Computed values

At the HSE06 level, BeHF in C2, #5 shows a theoretical direct band gap of 7.53 eV.
According to HSE06, Cs3Rb3Se2S4 in P-62m, #189 has a theoretical direct band gap of 2.42 eV.
At the HSEsol level, zinc-blende CdTe in F-43m shows a theoretical direct band gap of 1.49 eV, a calculated density of 5.84 g/cm3 and an E_hull (compound itself excluded from the hull) of -317 meV atom⁻¹. In the lab, it shows a band gap of 1.45 eV (298 K) and a density of 5.85 g/cm³ (polycrystal, hot-pressed).
At the HSE06 level, RbCuCd3S4 in R3m, #160 shows a theoretical direct band gap of 1.13 eV.
According to r2SCAN+rVV10, NiAlO3 in R3, #146 has a theoretical direct band gap of 0.70 eV.
At the r2SCAN+rVV10 level, zinc-blende MnSe in F-43m shows a theoretical direct band gap of 2.17 eV. In experiments on MnSe (F-43m), the band gap is 3.4 eV (film).
According to PBE0, AgNbMoO6 in P1, #1 has a theoretical direct band gap of 4.26 eV and a calculated density of 5.37 g/cm3.
According to HSE06, WOSBr6 in C2, #5 has a theoretical direct band gap of 1.18 eV.